First-principles data

Within PBEsol+DMFT, HfZrMo2 (space group Fm-3m) is found to have an electronic heat capacity coefficient of 20.188 mJ/(mol K²).

cubic O4Ti2Zn (space group Fd-3m) (+2% biaxial strain in the (111) plane) was studied in PBEsol+DMFT, where its electronic heat capacity coefficient equals 27.342 mJ/(mol K²).

Within PBEsol+DMFT, tetragonal BFe5Ge2 (space group I4/mcm) (on the lattice of Fe5BSi2) is found to have an electronic heat capacity coefficient of 66.520 mJ/(mol K²).

orthorhombic NNbSiW (space group Pmm2) was studied in PBEsol+DMFT, where its electronic heat capacity coefficient equals 3.488 mJ/(mol K²).

Within PBEsol+DMFT, cubic AlNTi3 (space group Pm-3m) (+2.4% uniaxial strain along [001]) is found to have an electronic heat capacity coefficient of 11.380 mJ/(mol K²).

Within PBEsol+DMFT, ScCr4C4 (space group I4/m) is found to have an electronic heat capacity coefficient of 20.673 mJ/(mol K²).

Within PBEsol+DMFT, tetragonal Cu4FeGa6Mn (space group I4/mmm) is found to have an electronic heat capacity coefficient of 28.60 mJ/(mol K²).

Within PBEsol+DMFT, orthorhombic AuPd (space group Pmmn) is found to have an electronic heat capacity coefficient of 1.582 mJ/(mol K²).

orthorhombic Rh2Sc2Zn (space group Immm) was studied in PBEsol+DMFT, where its electronic heat capacity coefficient equals 6.940 mJ/(mol K²).

monoclinic FeNi2S4 (space group C2/m) was studied in PBEsol+DMFT, where its electronic heat capacity coefficient equals 17.108 mJ/(mol K²).

Within PBEsol+DMFT, orthorhombic PdSn4 (space group Ccce) (+1% uniaxial strain along [100]) is found to have an electronic heat capacity coefficient of 3.305 mJ/(mol K²). Experimentally, PdSn4 (Aea2) has a Sommerfeld coefficient of 7 mJ/(mol K²) (at low temperatures, by relaxation calorimetry, on a single crystal).

orthorhombic HfN2TiZr2 (space group Amm2) was studied in PBEsol+DMFT, where its electronic heat capacity coefficient equals 7.830 mJ/(mol K²).

tetragonal CoTi4Zn3 (space group P4/mmm) was studied in PBEsol+DMFT, where its electronic heat capacity coefficient equals 15.488 mJ/(mol K²).

Within PBEsol+DMFT, orthorhombic CaVO3 (space group Pnma) (at 4 GPa) is found to have an electronic heat capacity coefficient of 9.215 mJ/(mol K²). Experimentally, CaVO3 (Pnma) has a Sommerfeld coefficient of 9.25 mJ/(mol K²) (below 20 K, by heat-pulse calorimetry, on a polycrystal).

Within PBEsol+DMFT, tetragonal CuFe2Ru9 (space group P4/mmm) (+1.5% biaxial strain in the (001) plane) is found to have an electronic heat capacity coefficient of 52.18 mJ/(mol K²).

tetragonal Fe4Hf3Nb (space group P4/mmm) was studied in PBEsol+DMFT, where its electronic heat capacity coefficient equals 24.280 mJ/(mol K²).